What is the electron affinity of scandium? It is 17 kJ/mol. For titanium, the electron affinity is 7.3 kJ/mol. The measured electron affinity of vanadium is 51 kJ/mol. The electron affinity of the chromium atom is 65 kJ/mol. What is the electron affinity of manganese? It is zero or negative, since the atom doesn't bind an extra electron. What is the electron affinity of iron? It is 15 kJ/mol. Tables give the electron affinity of cobalt as 64 kJ/mol. The measured electron affinity of nickel is 112 kJ/mol. In the gas phase, copper has an electron affinity of 119 kJ/mol as a free atom. The electron affinity of zinc is not positive, as its atom forms no stable anion.